DFT results

compound	symmetry	system	lab value	functional	remark	result
rock-salt lead monoselenide	Fm-3m	-	zone-centre TO phonon 44 cm⁻¹ (300 K)	HSEsol	without LO-TO splitting	ω_max(Γ) 42 1/cm
monoclinic potassium barium indium phosphide KBaInP2	C2/m	-	-	r2SCAN+rVV10	-	magnetic moment 0.0 μ_B/atom
SiO2	Cc	Al on Si's site, site 4a at 0 0.13 0	-	HSE06	further charges may be stable	E(0/−) - E_VBM 1.42 eV; E_CBM - E(0/−) 6.07 eV
triclinic dipotassium sodium citrate (C6H5K2NaO7)	P-1	(010) facet, terminated by K over 2 O	-	r2SCAN+rVV10	-	surface energy σ 0.4 J/m2
CaZnSn2	P4/nmm	-	-	r2SCAN	-	calculated bandgap 0.0 eV
PbGeSeTe	R3m	-	-	PET-MAD-S 1.6 (machine-learned potential)	-	B0 28 GPa
trigonal cesium sodium iridium hydride Cs2NaIrH6	P-3m1	-	-	r2SCAN	-	volume 19 Å3/atom
monoclinic bismuth monophosphide (BiP)	C2/m	-	-	r2SCAN+rVV10	-	reflectivity (450 nm) 51 %; reflectivity (550 nm) 55 %; reflectivity (633 nm) 58 %; reflectivity (650 nm) 59 %
SrCu0.75Ag0.25As	P63/mmc	statistically disordered mixed crystal	-	r2SCAN	-	ΔEf -0.9 eV atom⁻¹
C20H10La2O18	P-1	-	-	r2SCAN+rVV10	-	calculated bandgap 2.8 eV
rhombohedral intermetallic Sc4Pd2AuIn	R-3m	cobalt dopant on a palladium site (Co_Pd), substituted fraction x = 1/8	-	r2SCAN	doubtful	cell spin magnetic moment 0.904 μB
hexagonal Tb3CuSnS7	P63	Sn antisite on the Tb site	-	r2SCAN with HSE06 band edges	4f levels left out	E(+/0) - E_VBM 0.72 eV; E_CBM - E(+/0) 1.84 eV; E(0/−) - E_VBM 0.78 eV; E_CBM - E(0/−) 1.79 eV
tetragonal barium bismuth copper oxide Ba2BiCuO6	I4/mmm	-	-	r2SCAN	-	electronic density of states N(EF) with SO coupling 0.05 per eV per atom
monoclinic InTe2Se	P21/m	-	-	r2SCAN+rVV10	-	plasma energy 6.26 eV; root mean square (RMS) electron velocity on the Fermi surface 15.6 ×10⁵ m/s; product of resistivity and mean free path 19.6 ×10⁻¹⁶ Ω m²; smallest principal plasma frequency 0.41 eV; maximum Drude plasma frequency 7.81 eV; resistivity–mean free path product along the best axis 12.7 ×10⁻¹⁶ Ω m²
orthorhombic intermetallic ScZn2	Imma	-	-	r2SCAN	-	optical dielectric constant (real part, 633 nm) -6.5; imaginary part of the dielectric function at 633 nm 12
OII-hafnium(IV) oxide	-	-2.4% (001) biaxial strain	unstrained HfO2 (P21/c): volume 11.53 Å³/atom (diffraction)	r2SCAN+SOC	-	volume 10 Å3/atom
non-crystalline Hf19.4La13.2Al6.2O48.4N12.9	-	-	-	r2SCAN+rVV10	a learned potential made the glass	harmonic cV at 100 K 0.136 kJ/(kg K); harmonic cV at 150 K 0.196 kJ/(kg K); harmonic cV at 200 K 0.242 kJ/(kg K); harmonic cV at 250 K 0.276 kJ/(kg K); harmonic cV at 300 K 0.300 kJ/(kg K); harmonic cV at 400 K 0.332 kJ/(kg K)
tetragonal HgSiSb2	I-42d	-	-	r2SCAN	-	magnetic moment 0.0 μ_B/atom
LaScCu3	Cmcm	-	-	r2SCAN	-	nearest-neighbour Cu–Cu distance 2.49 Å; nearest-neighbour Sc–Cu distance 2.73 Å; nearest-neighbour La–Cu distance 3.06 Å
orthorhombic intermetallic MoCoNi6	Amm2	-	-	r2SCAN	-	B0 229 GPa
ErRh2Si2	I4/mmm	-	-	r2SCAN	-	spectral extent of optical hyperbolicity 0.00 eV; ⟨ε2^inter⟩ (800–2500 nm) 32
monoclinic titanium phosphide Ti5P2	C2/c	-	-	r2SCAN	-	spectral extent of optical hyperbolicity 0.00 eV; ⟨ε2^inter⟩ (800–2500 nm) 41
Sc3TiIr4	P4/mmm	-	-	PBEsol+DMFT	-	calculated bandgap 0.0 eV
hexagonal intermetallic SrPt6Ga4	P-6m2	neutral carbon at an interstitial site (C_i), 33-atom supercell	-	r2SCAN	-	density of states N(E) averaged over approximately EF ± 0.4 eV 0.355 states/eV per atom